Calculated properties

[DD-r²SCANH] Sc2O3 in R-3: computed direct band gap = 7.013 eV [lab value: Sc2O3 (cubic, Ia-3): band gap 6.0 eV]
[HSE12] cubic Cd1 Se1 in Fm-3m, biaxially strained by +1% in the (001) plane: lowest Γ-point phonon frequency excluding acoustic modes (imaginary reported as negative) = 64.00 1/cm
[r²SCAN+rVV10] rhombohedral Au3 Pb7 Pt7 Sc3 Sn3 Zr7 in R3m: bulk modulus K = 127 GPa
[r²SCAN+rVV10] hexagonal Bi5 Hf1 La3 in P63/mcm: ρ × λ (worst axis) = 73.2 ×10⁻¹⁶ Ω m²
[r2SCAN] monoclinic Ga1 In1 O4 Zn1 in P2/m, lithium substituting for zinc complexed with a vacancy on the gallium sublattice, chemically ordered alloy (remark: the host may rearrange around Li_Zn–v_Ga(+1); Li_Zn–v_Ga(0) can rearrange into a lower defect; Li_Zn–v_Ga can rearrange into a lower defect): (1+/0) thermodynamic transition level above the valence band edge = 0.27 eV
[r²SCAN+rVV10] monoclinic C15H20O3 in P21: energy above the hull (EAH) = 170 meV/atom, cohesive energy of the solid = 4.70 eV per atom, theoretical density = 1.28 g/cm^3
[PET-OMat-S (machine-learned potential)] triclinic Cd4 S1 Se2 Te1 in P1, P1 ordering, 60% unlike pairs: average volume per atom = 30 A^3/atom
[HSE06] monoclinic C19H13BrO2 in P21: computed Eg (direct) = 3.58 eV, computed band gap in the presence of spin-orbit coupling = 3.58 eV
[r2SCAN] tetragonal Ag3 La2 Sc1 in P4/mmm: average volume per atom = 25 A^3/atom
[r2SCAN] rhombohedral B1 La2 Rh6 Sn1 in R-3m: Vzz at the La nucleus = 3.14 ×10²¹ V/m², EFG asymmetry parameter η at the La site = 0.00, absolute value of the nuclear quadrupole coupling constant of lanthanum = 15.6 MHz, highest zero-field quadrupole resonance frequency of the La nuclei = 3.35 MHz, Vzz at the Rh nucleus = -7.44 ×10²¹ V/m², EFG asymmetry parameter η at the Rh site = 0.87
[r²SCAN+rVV10 with HSE06 band edges] rock-salt ErAs(100) contact on tetragonal HfO2(001) (remark: this method failed a lab check: a barrier's change between two metals on one substrate; 4f levels left out): Ec − EF at the interface = 1.27 eV, EF − Ev at the interface = 5.04 eV
[r²SCAN with HSE06 band edges] zinc-blende BP in F-43m, interstitial phosphorus, at the chemical potential limit most favorable to the defect: formation energy (EF = Eg/2) = 7.77 eV
[r2SCAN] trigonal O6 Pt1 Sr1 Te1 in P312: main Raman peak position = 676 1/cm, percent area of the most intense Raman band = 60, differential Raman cross section per unit volume of the strongest line = 510 ×10⁻⁹ per cm per sr, Raman efficiency (total) = 860 ×10⁻⁹ per cm per sr, isotropic average of the electronic dielectric tensor = 4.06
[r²SCAN+U shifted to the HSE06 gap] orthorhombic Ni2 O5 Sr3 in Immm: n∞ = 2.10, optical dielectric constant = 4.40, n at 589 nm = 2.20, optical birefringence (λ → ∞) = 0.190, optical birefringence at 589 nm = 0.260, direct absorption onset at α = 1 μm⁻¹ = 2.72 eV
[r2SCAN] monoclinic Al1 La2 Pd2 in C2/c: absolute value of the nuclear quadrupole coupling constant of palladium = 271 MHz, highest zero-field quadrupole resonance frequency of the Pd nuclei = 81.1 MHz, Vzz at the Al nucleus = -0.60 ×10²¹ V/m², EFG asymmetry parameter η at the Al site = 0.08, absolute value of the nuclear quadrupole coupling constant of aluminum = 2.13 MHz, highest zero-field quadrupole resonance frequency of the Al nuclei = 0.637 MHz
[revPBE+D3] β-Mo2N: enthalpy of formation = -0.3 eV per atom [lab value: formation enthalpy -81.9 kJ/mol (at 298 K, by combustion calorimetry)]
[r2SCAN] LiNiPa2S5 in Cmc21: Ni 3d electron count per atom (filled states) = 8.8, centroid of the occupied Ni 3d PDOS (EF = 0) = -1.77 eV, Pa 6d electron count per atom (filled states) = 2.6, Pa 5f electron count per atom (filled states) = 1.7, centroid of the occupied Pa 5f PDOS (EF = 0) = -1.56 eV, S 3p electron count per atom (filled states) = 4.5
[r2SCAN] triclinic Bi1 O24 Sr8 Zr7 in P-1, (201) face: specific surface energy = 1.1 J/m^2
[r2SCAN] tetragonal O4 Rh1 Sr2 in I41/acd, T = 300 K: upper cut-off frequency enclosing 50% of the integrated spectral thermal conductivity κ(ω) for 100 nm grains = 71 1/cm, upper cut-off frequency enclosing 90% of the integrated spectral thermal conductivity κ(ω) for 100 nm grains = 239 1/cm
[PBEsol] PtNi2Si4 in R-3m: mean density of states in a window of roughly ±0.2 eV centred on EF = 0.272 states/eV per atom, Hill-averaged shear modulus GH = 68.98 GPa, Hill Young's modulus EH = 183.7 GPa, C11 = 256.4 GPa, C12 = 178.1 GPa, C13 = 93.64 GPa
[LDA] tetragonal Ge1 Mo1 Si1 in I4mm: enthalpy of formation = -0.4 eV per atom
[r²SCAN+U] Na2CoCl6 in P21/c: Vzz at the Na nucleus = -0.33 ×10²¹ V/m², EFG asymmetry parameter η at the Na site = 0.88, absolute value of the nuclear quadrupole coupling constant of sodium = 0.830 MHz, highest zero-field quadrupole resonance frequency of the Na nuclei = 0.466 MHz, Vzz at the Co nucleus = 12.4 ×10²¹ V/m², EFG asymmetry parameter η at the Co site = 0.46
[r²SCAN+rVV10] YbBr2 in Pbca: G = 16.8 GPa, elastic modulus = 43.1 GPa, negative ratio of transverse to axial strain = 0.28, theoretical density = 6.44 g/cm^3, bulk modulus = 32.4 GPa, AU = 0.33
[r2SCAN] orthorhombic Ga5 Sn1 Sr2 in Cmcm: absorptive part of the interband relative permittivity at 0.5 eV = 43, absorptive part of the interband relative permittivity at 0.75 eV = 31, absorptive part of the interband relative permittivity at 1 eV = 26, absorptive part of the interband relative permittivity at 1.25 eV = 29, absorptive part of the interband relative permittivity at 1.5 eV = 29, absorptive part of the interband relative permittivity at 2 eV = 26